trigonal Al2As2GaP in P3m1, #156, at 4 GPa
functional: r2SCAN meta-GGA
lattice constant a: 3.905 Å
lattice constant c: 9.554 Å
density: 4.008 g/cm³
mean distance to the nearest neighbour: 2.376 Å
shortest distance from Ga to its first shell of neighbours: 2.403 Å
longest distance from Ga to its first shell of neighbours: 2.413 Å

V6RhNi in Pm-3
functional: r2SCAN meta-GGA
lattice constant a: 4.694 Å
density: 7.503 g/cm³
mean distance to the nearest neighbour: 2.392 Å
mean distance from V to its 14 nearest neighbours: 2.727 Å

Zn2Cd2Se3Te in Pm
functional: DFT (PBEsol)
lattice constant a: 6.975 Å
lattice constant b: 4.194 Å
lattice constant c: 7.256 Å
density: 5.634 g/cm³
mean distance to the nearest neighbour: 2.534 Å
β of the conventional cell: 90.03 °

wittichenite BiCu3S3
functional: r²SCAN+rVV10
lattice constant a: 6.608 Å
lattice constant b: 7.493 Å
lattice constant c: 10.510 Å
experiment: a = 6.706 Å (300 K, powder XRD, on the paper's own axes)

vacancy-ordered double perovskite Cl6PtRb2, K substitutional on Rb, 1 of 8 replaced
functional: r2SCAN meta-GGA
lattice constant a: 9.963 Å
mean distance from the doped site to its 12 nearest neighbours: 3.500 Å
change in volume per atom: -0.682 %

trirutile CoO6Sb2
functional: DFT (PBE)
lattice constant a: 4.724 Å
lattice constant c: 9.466 Å
experiment: a = 4.649, c = 9.276 Å (powder, neutron diffraction)

orthorhombic BrCl in Cmcm, #63
functional: rVV10
lattice constant a: 6.482 Å
lattice constant b: 4.444 Å
lattice constant c: 7.906 Å
density: 3.364 g/cm³
mean distance to the nearest neighbour: 2.446 Å
mean distance from Cl to its 2 nearest neighbours: 2.446 Å

wurtzite CdSe in P63mc, #186, [1-100] axis strained uniaxially by +2.4%
functional: HSE06 hybrid DFT
lattice constant a: 4.415 Å
lattice constant c: 7.046 Å
density: 5.440 g/cm³
mean distance to the nearest neighbour: 2.665 Å
shortest distance from Cd to its first shell of neighbours: 2.665 Å
longest distance from Cd to its first shell of neighbours: 2.676 Å
experiment: unstrained CdSe (P63mc): a = 6.05 Å, density = 5.74 g/cm³ (300 K)

Li2B2S5 in Cmcm, Ge substituting for B, 1 in 8
functional: HSE06 hybrid DFT
lattice constant a: 16.07 Å
lattice constant b: 6.635 Å
lattice constant c: 6.993 Å
mean distance from the doped site to its 3 nearest neighbours: 2.243 Å
change in volume per atom: 2.826 %

Ti2CoAl in I4/mmm
functional: DFT (PBEsol)
lattice constant a: 4.074 Å
lattice constant c: 13.50 Å
density: 5.385 g/cm³
mean distance to the nearest neighbour: 2.570 Å

orthorhombic CsSe3YZn in Cmcm, #63
functional: DFT (PBEsol)
lattice constant a: 4.099 Å
lattice constant b: 15.799 Å
lattice constant c: 10.813 Å
experiment: a = 4.141, b = 15.815, c = 10.928 Å (153 K, diffraction, on the paper's own axes)

cubic Ir4MgY in F-43m, #216, Pt substitutional on Ir, 6.25% Pt-doped
functional: r2SCAN meta-GGA
lattice constant a: 7.442 Å
mean distance from the doped site to its 6 nearest neighbours: 2.667 Å
change in volume per atom: 0.258 %

Zr3AlC in Pm-3m
functional: r2SCAN meta-GGA
lattice constant a: 4.519 Å
density: 5.627 g/cm³
mean distance to the nearest neighbour: 2.447 Å
mean distance from C to its 6 nearest neighbours: 2.259 Å

hexagonal Ga2S3 in P61, Sb substituting for Ga (site 1 of 2), 1 in 12
functional: HSE06 hybrid DFT
lattice constant a: 6.577 Å
lattice constant c: 18.66 Å
mean distance from the doped site to its 4 nearest neighbours: 2.590 Å
change in volume per atom: 3.275 %

monoclinic CsInTe2 in C2/c, #15
functional: LAK
lattice constant a: 12.772 Å
lattice constant b: 12.766 Å
lattice constant c: 18.357 Å
cell angle β: 99.60 degrees

hexagonal InS2Sc in P63/mmc, #194
functional: HSE06 hybrid DFT
lattice constant a: 3.738 Å
lattice constant c: 14.94 Å
density: 4.113 g/cm³
mean distance to the nearest neighbour: 2.731 Å
shortest distance between two atoms: 2.590 Å

tetragonal GeMgP2 in P-4m2, #115, Sb substitutional on P, 1 of 16 replaced
functional: r2SCAN meta-GGA
lattice constant a: 3.879 Å
lattice constant c: 5.951 Å
mean distance from the doped site to its 4 nearest neighbours: 2.661 Å
change in volume per atom: 2.271 %

rhombohedral Ga4In3P3Sb4 in R3m, #160, [0001] axis strained uniaxially by +0.75%
functional: r2SCAN meta-GGA
lattice constant a: 4.254 Å
lattice constant c: 74.29 Å
density: 5.148 g/cm³
mean distance to the nearest neighbour: 2.566 Å
shortest distance from P to its first shell of neighbours: 2.374 Å
longest distance from P to its first shell of neighbours: 2.593 Å

tetragonal CdIn2MgPt2 in P-4m2, #115
functional: r2SCAN meta-GGA
lattice constant a: 4.504 Å
lattice constant c: 6.323 Å
density: 9.794 g/cm³
mean distance to the nearest neighbour: 2.744 Å
shortest distance from Cd to its first shell of neighbours: 2.773 Å
longest distance from Cd to its first shell of neighbours: 2.773 Å

tetragonal MgSTe4Zn4 in I-4m2, #119, [110] axis strained uniaxially by +3%
functional: HSE06 hybrid DFT
lattice constant a: 4.326 Å
lattice constant c: 30.02 Å
density: 4.899 g/cm³
mean distance to the nearest neighbour: 2.607 Å
shortest distance from Zn to its first shell of neighbours: 2.461 Å
longest distance from Zn to its first shell of neighbours: 2.658 Å

LaZrPd2Sb2 in P-3m1
functional: DFT (PBEsol)
lattice constant a: 4.557 Å
lattice constant c: 7.291 Å
density: 8.695 g/cm³
mean distance to the nearest neighbour: 2.814 Å

tetragonal CuTiW in P4/nmm, #129
functional: r2SCAN meta-GGA
lattice constant a: 3.145 Å
lattice constant c: 8.841 Å
density: 11.21 g/cm³
mean distance to the nearest neighbour: 2.632 Å

cubic F6TiZr in Fm-3m, #225
functional: r2SCAN meta-GGA
remark: not the ground state
lattice constant a: 8.176 Å
density: 3.076 g/cm³
mean distance to the nearest neighbour: 2.039 Å
mean distance from F to its 2 nearest neighbours: 2.044 Å
experiment: a = 8.21 Å (diffraction)

monoclinic GeSi13 in Cm, #8, [010] axis strained uniaxially by -0.8%
functional: r2SCAN meta-GGA
lattice constant a: 16.85 Å
lattice constant b: 3.827 Å
lattice constant c: 9.456 Å
density: 2.573 g/cm³
mean distance to the nearest neighbour: 2.353 Å
shortest distance from Ge to its first shell of neighbours: 2.379 Å

triclinic Ge2Si9Sn5 in P1, #1, As substitutional on Ge (next to 1 Ge, 1 Si and 2 Sn), 1 of 4 replaced
functional: DFT (PBEsol)
lattice constant a: 4.026 Å
lattice constant b: 7.231 Å
lattice constant c: 13.98 Å
mean distance from the doped site to its 4 nearest neighbours: 2.547 Å
change in volume per atom: -0.035 %

tetragonal Ge3Se2SnTe2 in P4mm, #99, [110] axis strained uniaxially by +1.6%
functional: HSE06 hybrid DFT
lattice constant a: 4.206 Å
lattice constant c: 12.03 Å
density: 5.850 g/cm³
mean distance to the nearest neighbour: 2.711 Å
shortest distance from Sn to its first shell of neighbours: 2.963 Å
longest distance from Sn to its first shell of neighbours: 3.146 Å

monoclinic O5Sb2 in C2/c, #15
functional: optB88-vdW
lattice constant a: 12.840 Å
lattice constant b: 4.868 Å
lattice constant c: 5.498 Å
cell angle β: 103.69 degrees
experiment: a = 12.65, b = 4.78, c = 5.42 Å (powder, X-ray diffraction, on the paper's own axes)

La2Ir4ZnGe3 in P-4m2, Ga substituting for Zn, 1 in 4
functional: r2SCAN meta-GGA
lattice constant a: 4.248 Å
lattice constant c: 10.33 Å
mean distance from the doped site to its 4 nearest neighbours: 2.510 Å
change in volume per atom: 0.110 %

monoclinic Al2As2In3Sb3 in Cm, #8, at 0.5 GPa
functional: HSE06 hybrid DFT
lattice constant a: 14.51 Å
lattice constant b: 4.372 Å
lattice constant c: 10.66 Å
density: 5.150 g/cm³
mean distance to the nearest neighbour: 2.580 Å
shortest distance from As to its first shell of neighbours: 2.458 Å

wadsleyite (Mg2O4Si) in Imma, #74, at 20 GPa
functional: r2SCAN meta-GGA
lattice constant a: 5.536 Å
lattice constant b: 11.12 Å
lattice constant c: 7.929 Å
density: 3.830 g/cm³
mean distance to the nearest neighbour: 1.741 Å
shortest distance from O to its first shell of neighbours: 1.609 Å
experiment: Mg2O4Si (Imma): a = 5.698, b = 11.438, c = 8.257 Å (diffraction, on the paper's own axes); Mg2O4Si (wadsleyite, Imma) at ambient pressure: density = 3.47 g/cm³

orthorhombic Cu2GeO4 in Fddd, #70, P substitutional on Ge, 1 of 4 replaced
functional: DFT (PBEsol)
remark: not the ground state
lattice constant a: 7.822 Å
lattice constant b: 7.817 Å
lattice constant c: 9.930 Å
mean distance from the doped site to its 4 nearest neighbours: 1.560 Å
change in volume per atom: -1.065 %

oxammite (C2H10N2O5), at 2 GPa
functional: r²SCAN+D3(BJ)
lattice constant a: 7.862 Å
lattice constant b: 10.31 Å
density: 1.686 g/cm³
mean distance to the nearest neighbour: 1.096 Å
shortest distance from C to its first shell of neighbours: 1.254 Å
longest distance from C to its first shell of neighbours: 1.255 Å
experiment: C2H10N2O5 (P21212): a = 8.017, b = 10.309, c = 3.735 Å (diffraction, on the paper's own axes)